{"formula": "rock-salt InP", "sg": "Fm-3m", "xc": "DFT-r2SCAN", "average volume per atom [Å³ per atom]": 20.8, "lab value": "InP (F-43m): volume = 25.03 Å³/atom (diffraction)"}
{"formula": "Ti4GeSi7", "sg": "I212121", "case": "dilute In solute", "xc": "DFT-r2SCAN", "remark": "it replaces Ge", "enthalpy of solution at saturation [eV]": 1.37, "volume difference relative to the pure host [Å³ per solute atom]": 8.4}
{"formula": "Mg3HgB6O13", "sg": "R3m", "xc": "DFT-HSE06", "computed lowest direct bandgap [eV]": 4.83}
{"formula": "Ir4AlB3", "sg": "Pmmm", "xc": "DFT-r2SCAN", "reflectance at 450 nm [%]": 44, "reflectance at 550 nm [%]": 42, "reflectance at 633 nm [%]": 42, "reflectance at 650 nm [%]": 42}
{"formula": "AgAlGeSe4", "sg": "I-4", "xc": "r2SCAN+rVV10", "stiffness coefficient c16 [GPa]": -0.2}
{"formula": "ScHf2InN", "sg": "P4/mmm", "xc": "DFT-r2SCAN", "scandium 3d density of states at the Fermi energy per eV per scandium atom": 0.76, "hafnium 5d density of states at the Fermi energy per eV per hafnium atom": 0.93, "indium 5s density of states at the Fermi energy per eV per indium atom": 0.005, "indium 5p density of states at the Fermi energy per eV per indium atom": 0.088, "nitrogen 2p density of states at the Fermi energy per eV per nitrogen atom": 0.11}
{"formula": "BaAu2GeSe2S2", "sg": "C2", "xc": "HSE06+SOC", "thermopower S (undoped, T = 900 K) [μV K⁻¹]": -71}
{"formula": "BeSeO3·H2O", "sg": "P212121", "case": "at a temperature of 300 K", "xc": "DFT-r2SCAN", "frequency at which the normalised accumulated lattice thermal conductivity reaches 50% [cm⁻¹]": 47, "frequency at which the normalised accumulated lattice thermal conductivity reaches 90% [cm⁻¹]": 243}